| compound | space group | method | result | experimental value |
|---|---|---|---|---|
| Ge4Te3S | R3m, rhombohedral | HSE06 | computed direct gap Eg^dir 0.46 eV; density 5.46 g/cm3 | - |
| AgHgVO4 | Fdd2, orthorhombic | r2SCAN+U | computed direct gap Eg^dir 1.81 eV | - |
| Cs2CdTe2 | Ibam | HSE06 | computed direct gap Eg^dir 2.87 eV | - |
| TlI3 (thallium(I) triiodide) | R-3m, rhombohedral | HSE06 | computed direct gap Eg^dir 2.01 eV | - |
| Mg2ZnAs2 | P3m1 | HSE06 | computed direct gap Eg^dir 1.32 eV; density 4.34 g/cm3; energy relative to competing phases 6 meV atom⁻¹ | - |
| Ga3AlN4 | Pmm2, orthorhombic | HSE06 | computed direct gap Eg^dir 3.54 eV; density 5.45 g/cm3; energy relative to competing phases 15 meV atom⁻¹ | Ga3AlN4 (alloy, P63mc): band gap 3.95 eV (film, 106 nm, 300 K, spectroscopic ellipsometry) |
| AgPaTe3 | Cmcm | r2SCANh | computed direct gap Eg^dir 0.36 eV; density 8.03 g/cm3 | - |
| β-NaFeO2-type zinc germanium nitride | - | HSE06 | computed direct gap Eg^dir 3.28 eV; density 6.06 g/cm3; energy relative to competing phases -200 meV atom⁻¹ | band gap 3.2 eV |
| RbInSe2 (rubidium indium diselenide) | I4/mcm, tetragonal | HSE06 | computed direct gap Eg^dir 2.72 eV | - |
| BaZnOS (barium zinc oxysulfide) | Cmcm, orthorhombic | HSE06 | computed direct gap Eg^dir 3.76 eV | - |
| Ba2NiTiO5 | P4/mmm, tetragonal | HSE06 | computed direct gap Eg^dir 3.20 eV | - |
| SnBrF | P4/nmm, tetragonal | HSE06 | computed direct gap Eg^dir 2.92 eV | - |
| ArNiF4 | P-1, triclinic | HSE06 | computed direct gap Eg^dir 0.70 eV | - |
| LuYSnI2 | P2/m, monoclinic | HSE06 | computed direct gap Eg^dir 0.33 eV | - |
| Cs2Po | P4/nmm, tetragonal | HSE06 | computed direct gap Eg^dir 2.00 eV | - |
| NaLiZnO2 | P3m1, trigonal | HSE06 | computed direct gap Eg^dir 3.45 eV | - |